{"compound": "AgBi5Nb4O18", "space_group": "Cm", "method": "r2SCAN+rVV10", "shear elastic modulus [GPa]": 52, "Young's modulus of elasticity [GPa]": 128}
{"compound": "Sr3Ta2O7", "space_group": "I4/mmm", "method": "r2SCAN meta-GGA", "shear elastic modulus [GPa]": 77, "Young's modulus of elasticity [GPa]": 200}
{"compound": "Sc3ZrRu", "space_group": "C2/m", "method": "r2SCAN meta-GGA", "shear elastic modulus [GPa]": 40.8, "Young's modulus of elasticity [GPa]": 104, "lateral contraction ratio ν": 0.28, "ρ_calc [g/cm^3]": 5.05, "B [GPa]": 76.0, "universal elastic anisotropy index": 0.46}
{"compound": "BaSi2S5", "space_group": "Fd-3m", "method": "r2SCAN meta-GGA", "shear elastic modulus [GPa]": 15, "Young's modulus of elasticity [GPa]": 39}
{"compound": "Ca2AgAu2", "space_group": "Immm", "method": "r2SCAN meta-GGA", "shear elastic modulus [GPa]": 22.4, "Young's modulus of elasticity [GPa]": 59.9, "lateral contraction ratio ν": 0.34, "ρ_calc [g/cm^3]": 8.23, "B [GPa]": 61.0, "universal elastic anisotropy index": 0.65}
{"compound": "NaInSe2", "space_group": "R-3m", "method": "r2SCAN meta-GGA", "shear elastic modulus [GPa]": 27.0, "Young's modulus of elasticity [GPa]": 67.0, "lateral contraction ratio ν": 0.24, "ρ_calc [g/cm^3]": 5.10, "B [GPa]": 42.6, "universal elastic anisotropy index": 0.21}
{"compound": "Sc4GeAs3", "space_group": "Pm-3m", "method": "r2SCAN meta-GGA", "shear elastic modulus [GPa]": 48.5, "Young's modulus of elasticity [GPa]": 123, "lateral contraction ratio ν": 0.27, "ρ_calc [g/cm^3]": 4.80, "B [GPa]": 88.9, "universal elastic anisotropy index": 0.91}
{"compound": "HfZr2NiCu2Al3", "space_group": "Amm2", "method": "r2SCAN meta-GGA", "shear elastic modulus [GPa]": 79.6, "Young's modulus of elasticity [GPa]": 201, "lateral contraction ratio ν": 0.26, "ρ_calc [g/cm^3]": 7.19, "B [GPa]": 140, "universal elastic anisotropy index": 0.70}
{"compound": "Ba4TiAs4", "space_group": "P-43n", "method": "r2SCAN+rVV10", "shear elastic modulus [GPa]": 19.1, "Young's modulus of elasticity [GPa]": 49.7, "lateral contraction ratio ν": 0.30, "ρ_calc [g/cm^3]": 4.89, "B [GPa]": 41.9, "universal elastic anisotropy index": 0.33}
{"compound": "Cu2PtO4", "space_group": "C2/m", "method": "r2SCAN meta-GGA", "shear elastic modulus [GPa]": 36.1, "Young's modulus of elasticity [GPa]": 98.1, "lateral contraction ratio ν": 0.36, "ρ_calc [g/cm^3]": 8.26, "B [GPa]": 102, "universal elastic anisotropy index": 4.3}
{"compound": "Pb2(C2O4)Cl2", "space_group": "C2/m", "method": "r2SCAN meta-GGA", "shear elastic modulus [GPa]": 19.2, "Young's modulus of elasticity [GPa]": 48.8, "lateral contraction ratio ν": 0.28, "ρ_calc [g/cm^3]": 5.77, "B [GPa]": 36.0, "universal elastic anisotropy index": 0.20}
{"compound": "ScPt3Al", "space_group": "Cmmm", "method": "r2SCAN meta-GGA", "shear elastic modulus [GPa]": 75, "Young's modulus of elasticity [GPa]": 201}
{"compound": "La4Ni3RuSi4", "space_group": "P-4m2", "method": "r2SCAN meta-GGA", "shear elastic modulus [GPa]": 28.3, "Young's modulus of elasticity [GPa]": 72.1, "lateral contraction ratio ν": 0.28, "ρ_calc [g/cm^3]": 6.37, "B [GPa]": 48.6, "universal elastic anisotropy index": 1.9}
{"compound": "Y3MgAl", "space_group": "Cmcm", "method": "r2SCAN meta-GGA", "shear elastic modulus [GPa]": 36.4, "Young's modulus of elasticity [GPa]": 88.6, "lateral contraction ratio ν": 0.22, "ρ_calc [g/cm^3]": 3.92, "B [GPa]": 52.0, "universal elastic anisotropy index": 1.5}
{"compound": "scheelite-type BaWO4", "method": "r2SCAN meta-GGA", "shear elastic modulus [GPa]": 26.2, "Young's modulus of elasticity [GPa]": 69.1, "lateral contraction ratio ν": 0.32, "ρ_calc [g/cm^3]": 6.33, "B [GPa]": 62.8, "universal elastic anisotropy index": 0.63, "expt.": "density = 6.4 g/cm³ (tetragonal), bulk modulus = 52 GPa (scheelite, 300 K, powder x-ray diffraction under pressure)"}
{"compound": "arsenopyrite-type RuSbS", "method": "r2SCAN meta-GGA", "shear elastic modulus [GPa]": 97, "Young's modulus of elasticity [GPa]": 237}
{"compound": "Cu(AsF6)F", "space_group": "Imma", "method": "r2SCAN+U", "shear elastic modulus [GPa]": 13, "Young's modulus of elasticity [GPa]": 32}
{"compound": "LiGa3Al6SnAs10", "space_group": "R3m", "method": "r2SCAN meta-GGA", "shear elastic modulus [GPa]": 35, "Young's modulus of elasticity [GPa]": 88}
{"compound": "Zr9C6As4", "space_group": "C2/m", "method": "r2SCAN meta-GGA", "shear elastic modulus [GPa]": 107, "Young's modulus of elasticity [GPa]": 266}
{"compound": "NbV4CrAu2", "space_group": "P-4m2", "method": "r2SCAN meta-GGA", "shear elastic modulus [GPa]": 81, "Young's modulus of elasticity [GPa]": 207}
{"compound": "CsCuZrS3", "space_group": "Cmcm", "method": "r2SCAN meta-GGA", "shear elastic modulus [GPa]": 28.8, "Young's modulus of elasticity [GPa]": 70.7, "lateral contraction ratio ν": 0.23, "ρ_calc [g/cm^3]": 4.40, "B [GPa]": 40.9, "universal elastic anisotropy index": 1.1}
{"compound": "TiTa2Nb5", "space_group": "I4/mmm", "method": "r2SCAN meta-GGA", "shear elastic modulus [GPa]": 33.2, "Young's modulus of elasticity [GPa]": 93.2, "lateral contraction ratio ν": 0.40, "ρ_calc [g/cm^3]": 10.1, "B [GPa]": 163, "universal elastic anisotropy index": 0.36}
{"compound": "Ca2TiWO6", "space_group": "P21/c", "method": "r2SCAN+U", "shear elastic modulus [GPa]": 87, "Young's modulus of elasticity [GPa]": 226}
{"compound": "Hf2TiNbC4", "space_group": "P2/m", "method": "r2SCAN meta-GGA", "shear elastic modulus [GPa]": 205, "Young's modulus of elasticity [GPa]": 490, "lateral contraction ratio ν": 0.19, "ρ_calc [g/cm^3]": 9.78, "B [GPa]": 266, "universal elastic anisotropy index": 0.01}
{"compound": "La2MgCSb", "space_group": "P4/mmm", "method": "r2SCAN meta-GGA", "shear elastic modulus [GPa]": 46.5, "Young's modulus of elasticity [GPa]": 115, "lateral contraction ratio ν": 0.23, "ρ_calc [g/cm^3]": 5.82, "B [GPa]": 71.3, "universal elastic anisotropy index": 0.23}
{"compound": "Ti6AuGa5", "space_group": "Immm", "method": "r2SCAN meta-GGA", "shear elastic modulus [GPa]": 72, "Young's modulus of elasticity [GPa]": 182}
{"compound": "Zr3Ti2Si3", "space_group": "P63/mcm", "method": "r2SCAN meta-GGA", "shear elastic modulus [GPa]": 97, "Young's modulus of elasticity [GPa]": 236}
{"compound": "CoNiZn4", "space_group": "Cmmm", "method": "r2SCAN meta-GGA", "shear elastic modulus [GPa]": 48.6, "Young's modulus of elasticity [GPa]": 124, "lateral contraction ratio ν": 0.28, "ρ_calc [g/cm^3]": 7.20, "universal elastic anisotropy index": 2.4}
{"compound": "Y2GaSn", "space_group": "P21/m", "method": "r2SCAN meta-GGA", "shear elastic modulus [GPa]": 48.9, "Young's modulus of elasticity [GPa]": 120, "lateral contraction ratio ν": 0.22, "ρ_calc [g/cm^3]": 5.92, "B [GPa]": 72.2, "universal elastic anisotropy index": 0.44}
{"compound": "Tb7CoI12", "space_group": "R-3", "method": "r2SCAN+rVV10", "shear elastic modulus [GPa]": 14.5, "Young's modulus of elasticity [GPa]": 35.7, "lateral contraction ratio ν": 0.23, "ρ_calc [g/cm^3]": 6.15, "B [GPa]": 21.7, "universal elastic anisotropy index": 0.23}
{"compound": "Mg2Ag2Al", "space_group": "C2/c", "method": "r2SCAN meta-GGA", "shear elastic modulus [GPa]": 31.9, "Young's modulus of elasticity [GPa]": 81.4, "lateral contraction ratio ν": 0.28, "ρ_calc [g/cm^3]": 5.38, "B [GPa]": 53.7, "universal elastic anisotropy index": 1.5}
{"compound": "Sc2MoN4", "space_group": "Fd-3m", "method": "r2SCAN meta-GGA", "shear elastic modulus [GPa]": 109, "Young's modulus of elasticity [GPa]": 278}